DFT results

Formula	Symmetry	System	Functional	Remark	Result	experiment
Cs6Ta5ReOCl4F30	P1	(10-1) surface, another cut	r2SCAN+rVV10	perhaps lowered by a distortion	surface energy γ 0.2 J m⁻²	-
Ni2PdGa3	P4/mmm	-	r2SCAN	-	mean Bader charge on nickel atoms -0.35 e; mean Bader charge on palladium atoms -0.54 e; mean Bader charge on gallium atoms 0.41 e	-
TcMn₄OsZn₂C	#47	-	r2SCAN	-	formation energy from the elements 0.0 eV atom⁻¹	-
ZrCo₄Rh	#216	-	r2SCAN	-	partial DOS of Zr 4d states at EF per eV and Zr atom 0.62; partial DOS of Co 3d states at EF per eV and Co atom 0.60; partial DOS of Rh 4d states at EF per eV and Rh atom 0.33	-
TlBaVSe₄	#11	-	r2SCAN+rVV10	-	mean atomic volume 30 Å^3/atom	-
CaSi2	I41/amd	-	PBEsol	-	calculated density 2.662 g/cc; average nearest-neighbor distance ⟨dNN⟩ 2.547 angstrom; unit-cell edge length a 4.224 angstrom; c lattice constant 13.46 angstrom; average bond length from Ca to its 12 closest atoms 3.154 angstrom	density 2.58 g/cm³ (α-ThSi2 type, high-pressure high-temperature synthesised form, X-ray diffraction), a = 4.283, c = 13.52 Å (tetragonal)
Sr₆TeSe₂S₃	#12	-	r2SCAN+rVV10	-	mean onsite force constant of the strontium atoms 79 N/m; mean onsite force constant of the tellurium atoms 94 N/m; mean onsite force constant of the selenium atoms 74 N/m; mean onsite force constant of the sulfur atoms 72 N/m	-
Fr4FeSbCl12	P4/mmm	-	r2SCAN+U+rVV10	-	splitting between the top valence band and the next same-spin band 0.01 eV	-
ordered Ge₁.₅Si₁.₅C	#25	under 4.5 GPa	HSE06	without LO-TO splitting	highest Γ-point phonon frequency 679 1/cm	-
CaLaIr	#62	-	r2SCAN	-	volume-specific absorption cross-section σ_abs/V of a small sphere in H₂O (400–700 nm) 15 μm²/μm³; volume-specific absorption cross-section σ_abs/V of a small sphere in H₂O (700–1350 nm) 7.1 μm²/μm³	-
I2BrCl	Cmc21	-	r2SCAN+rVV10	-	b-axis hole effective mass 1.5 m_0; hole mass along the a-axis 4.9 m_0; effective mass of holes in the c direction 6.4 m_0	-
Cu2MnSnSeS3	Cm	-	r2SCAN	-	formation energy from the elements -0.6 eV atom⁻¹	-
TmCuAs₂	#129	-	r2SCAN	-	absorptive part of the interband relative permittivity at 3 eV 13; absorptive part of the interband relative permittivity at 5 eV 8.1	-
Sc₄Pd₂Cu₃	#12	-	r2SCAN	-	formation energy from the elements -0.5 eV atom⁻¹	-
La3Mg	P4/mmm	-	r2SCAN	-	calculated density 5.34 g/cc; energy relative to the most stable decomposition products 26 meV per atom; cohesion energy 3.43 eV atom⁻¹	-
MgY₅Sc₄	#123	-	MACE-MPA-0 (machine-learned potential)	-	formation energy from the elements 0.0 eV atom⁻¹	-
Ca8AuBi5	I-4	neutral Ca-on-Bi antisite (site 2 of 2), 28-atom cell	r2SCAN	doubtful	total spin magnetic moment of the cell 1 μB	-
TlMg3In5Te12	C2	-	r2SCAN+rVV10	-	elastic shear modulus 14 GPa; Young's modulus E 36 GPa	-
FeSi-type PtAl	-	+1.5% shear, axes [110] and [001]	optB88-vdW	-	calculated energy gap 0.0 eV	unstrained PtAl (P213): band gap 0 eV (a metal, no gap)
La₃AuGa₂	#123	-	PBEsol	-	minimum optical phonon frequency ω_min at the Γ point (imaginary modes negative) 52.75 1/cm	-
diaspore (AlO(OH))	-	-	HSEsol	-	bulk modulus B 169 GPa	bulk modulus 145.3 GPa (ultrasonics by Haussühl)
Rb₂Ag₂ThS₄	#12	in the K₂Ag₂ThS₄ lattice	HSEsol	-	calculated energy gap 2.3 eV	-
PtCu₄Au₅	#123	-	r2SCAN	-	mean atomic volume 15 Å^3/atom	-
RuP3	P-1	at 600 K	r2SCAN	-	phonon frequency below which 50% of the heat is carried for a grain size of 100 nm 120 1/cm; phonon frequency below which 90% of the heat is carried for a grain size of 100 nm 228 1/cm	-